Mg2SiO4 (P-3m1, #164) / r2SCAN / volume per atom 10.4 Å³ per atom; vs measured: Mg2SiO4 (Pnma): volume = 10.37 Å³/atom (diffraction)
Y2Te3 (C2/m, #12) / r²SCAN+rVV10 / rms vibrational amplitude of Y in the a direction at 298 K 0.100 angstrom / u_rms(Y) along b at 298 K 0.101 angstrom / √⟨u_c²⟩ of Y at 298 K 0.108 angstrom / rms vibrational amplitude of Te in the a direction at 298 K 0.104 angstrom / u_rms(Te) along b at 298 K 0.104 angstrom / √⟨u_c²⟩ of Te at 298 K 0.104 angstrom
HfZnMgO4 (Cm, #8) / HSE06+BSE / reflectance at 589 nm 9.993 % / refractive index at a wavelength of 589 nm 1.925
Al5InSr3Ba2 (P-6m2, #187) / r2SCAN / Ba 5p orbital occupancy per atom 6.0 / normalized first moment of the occupied Ba 5p projected density of states about E_F -14.17 eV / In 5s orbital occupancy per atom 1.6 / normalized first moment of the occupied In 5s projected density of states about E_F -4.82 eV / In 5p orbital occupancy per atom 3.4 / normalized first moment of the occupied In 5p projected density of states about E_F -0.59 eV
AmOBr (P4/nmm, #129) / HSE06 / computed minimum vertical gap between the valence and conduction bands 2.29 eV
AlGeO3 (P-31m) / r2SCAN / modulus of elasticity in shear 77.2 GPa / Young's modulus of elasticity 197 GPa / Poisson's ratio 0.28 / density 4.21 g/cm³ / bulk modulus (K) 142 GPa / A^U 1.5
SiCl3 (R-3, #148), at a pressure of 1.5 GPa / rev-vdW-DF2 / median ħω of optical transitions 9.153 eV
film of Ti9Se2(010) on YMg(100) / r²SCAN+rVV10 / work of separation 2.08 J/m2 / minimum distance across the interface d_min 2.74 angstrom / work function of the film minus that of the substrate 1.01 eV